Computed values

1. ilmenite-type magnesium metagermanate (MgGeO3): DFT (r2SCAN) volume at 300 K 9.82 Å³/atom, density at 300 K 4.90 g/cm³, static bulk modulus 186 GPa, bulk modulus at 0 K 180 GPa, bulk modulus at 300 K 177 GPa, heat capacity at constant pressure at 300 K 89.0 J/(mol K); vs measured: volume 9.67 Å³/atom (diffraction), density 4.97 g/cm³ (ilmenite), bulk modulus 195 GPa (ilmenite, powder, isothermal, diamond anvil cell XRD)
2. wurtzite aluminum arsenide (AlAs) (P63mc, no. 186): PET-OMAD-S (machine-learned potential) entropy at 298.15 K 56.90 J/(mol K); vs measured: AlAs (F-43m): standard entropy 60.25 J/(mol K) (298.15 K)
3. ScMgAgIn (F-43m): DFT (r2SCAN) energy above hull 35 meV/atom, cohesive energy 3.10 eV/atom, states at Fermi level 0.35 per eV per atom, unenhanced Sommerfeld coefficient 3.32 mJ/(mol K²), density 5.96 g/cm³
4. CuVF6 (P-1): DFT (r2SCAN) isochoric heat capacity (50 K) 30.4 J/(mol K), isochoric heat capacity (100 K) 77.6 J/(mol K), isochoric heat capacity (200 K) 135.2 J/(mol K), isochoric heat capacity (298 K) 163.2 J/(mol K), isochoric heat capacity (600 K) 188.8 J/(mol K), isochoric heat capacity (1000 K) 195.2 J/(mol K)
5. trigonal Zr-Ni-Cu-Al compound ZrNiCuAl (P-3m1, no. 164): PBEsol+DMFT electronic heat capacity coefficient γ 6.144 mJ/(mol K²)
6. tetragonal Hf-Ru-In compound Hf2RuIn (P4/mmm, no. 123): DFT (r2SCAN) energy above hull 101 meV/atom, cohesive energy 5.81 eV/atom, states at Fermi level 0.66 per eV per atom, unenhanced Sommerfeld coefficient 6.24 mJ/(mol K²), density 12.22 g/cm³, formation energy with spin-orbit coupling -0.466 eV/atom
7. orthorhombic barium palladium germanide (Ba2Pd5Ge4) (Fmmm, no. 69): DFT (r2SCAN) energy above hull 54 meV/atom, cohesive energy 4.30 eV/atom, states at Fermi level 0.48 per eV per atom, unenhanced Sommerfeld coefficient 12.5 mJ/(mol K²), density 7.74 g/cm³
8. hexagonal tantalum niobium nitride (Ta5NbN6) (P-6, no. 174): PBEsol+DMFT electronic heat capacity coefficient γ 3.86 mJ/(mol K²)
9. BaRhBiSb (Cmcm): r2SCAN+rVV10 energy above hull 69 meV/atom, cohesive energy 4.10 eV/atom, states at Fermi level 0.47 per eV per atom, unenhanced Sommerfeld coefficient 4.40 mJ/(mol K²), density 8.37 g/cm³, formation energy with spin-orbit coupling -0.733 eV/atom
10. rhombohedral yttrium indium selenide (Y2InSe) (R-3m, no. 166): r2SCAN+rVV10 energy above hull 42 meV/atom, cohesive energy 4.82 eV/atom, states at Fermi level 0.42 per eV per atom, unenhanced Sommerfeld coefficient 4.00 mJ/(mol K²), density 5.86 g/cm³
11. Cd2AgAlTe4 (I-42m): DFT (PBEsol) lowest optical phonon at the zone centre (negative if imaginary) 32.77 cm⁻¹, mean linear thermal expansion coefficient at 300 K 5.136 10⁻⁶/K, mean Grüneisen parameter at 300 K 0.562, heat capacity at constant pressure at 300 K 192.32 J/(mol K), entropy at 298.15 K 357.52 J/(mol K)
12. triclinic gallium vanadium selenide (GaVSe4) (P1, no. 1): PBEsol+DMFT electronic heat capacity coefficient γ 9.684 mJ/(mol K²)
13. Ba2CrNbO6 (P63/mmc): r2SCAN+U vibrational entropy (50 K) 15 J/(mol K), vibrational entropy (100 K) 57 J/(mol K), vibrational entropy (200 K) 144 J/(mol K), vibrational entropy (298 K) 217 J/(mol K), vibrational entropy (600 K) 370 J/(mol K), vibrational entropy (1000 K) 493 J/(mol K)
14. dhcp FeH (P63/mmc): DFT (r2SCAN) energy above hull 71 meV/atom, cohesive energy 3.43 eV/atom, states at Fermi level 0.47 per eV per atom, unenhanced Sommerfeld coefficient 2.22 mJ/(mol K²), density 6.90 g/cm³
15. cubic YCu6O8Br (Fm-3m, no. 225): DFT (r2SCAN) isochoric heat capacity (50 K) 56 J/(mol K), isochoric heat capacity (100 K) 136 J/(mol K), isochoric heat capacity (200 K) 254 J/(mol K), isochoric heat capacity (298 K) 317 J/(mol K), isochoric heat capacity (600 K) 374 J/(mol K), isochoric heat capacity (1000 K) 390 J/(mol K)
16. Sc2AgGa2 (P4/mbm): DFT (r2SCAN) energy above hull 0.0 meV/atom, cohesive energy 3.88 eV/atom, states at Fermi level 0.61 per eV per atom, unenhanced Sommerfeld coefficient 7.15 mJ/(mol K²), density 5.94 g/cm³
17. La2Rh4CuGa3 (P-4m2): DFT (r2SCAN) energy above hull 41 meV/atom, cohesive energy 4.96 eV/atom, states at Fermi level 0.46 per eV per atom, unenhanced Sommerfeld coefficient 10.9 mJ/(mol K²), density 8.63 g/cm³
18. tetragonal lanthanum aluminum silicide (LaAl3Si) (I4mm, no. 107): DFT (r2SCAN) energy above hull 51 meV/atom, cohesive energy 4.27 eV/atom, states at Fermi level 0.39 per eV per atom, unenhanced Sommerfeld coefficient 4.65 mJ/(mol K²), density 4.08 g/cm³
19. Hf2Ni3AgAl2 (P3m1): DFT (r2SCAN) energy above hull 81 meV/atom, cohesive energy 5.09 eV/atom, states at Fermi level 0.26 per eV per atom, unenhanced Sommerfeld coefficient 4.88 mJ/(mol K²), density 9.49 g/cm³, formation energy with spin-orbit coupling -0.501 eV/atom
20. orthorhombic hafnium niobium nitride (Hf3NbN4) (Fmmm, no. 69): PBEsol+DMFT electronic heat capacity coefficient γ 6.128 mJ/(mol K²)
21. tetragonal BaFeAsO (P4/nmm, no. 129): DFT (r2SCAN) energy above hull 289 meV/atom, cohesive energy 4.34 eV/atom, states at Fermi level 0.69 per eV per atom, unenhanced Sommerfeld coefficient 6.52 mJ/(mol K²), density 5.23 g/cm³
22. FeRh5Zn4 (P4/mmm): DFT (r2SCAN) energy above hull 1 meV/atom, cohesive energy 4.20 eV/atom, states at Fermi level 0.36 per eV per atom, unenhanced Sommerfeld coefficient 8.6 mJ/(mol K²), density 10.38 g/cm³
23. Co3IrTe8 (C2/m): r2SCAN+rVV10 energy above hull 34 meV/atom, cohesive energy 3.74 eV/atom, states at Fermi level 0.46 per eV per atom, unenhanced Sommerfeld coefficient 13.0 mJ/(mol K²), density 8.36 g/cm³, formation energy with spin-orbit coupling -0.196 eV/atom
24. CuSn2As3 (Cc): r2SCAN, quasi-harmonic to first order, at constant pressure, with the electrons' part, if any heat capacity at constant pressure at 300 K by r2SCAN 143.4 J/(mol K)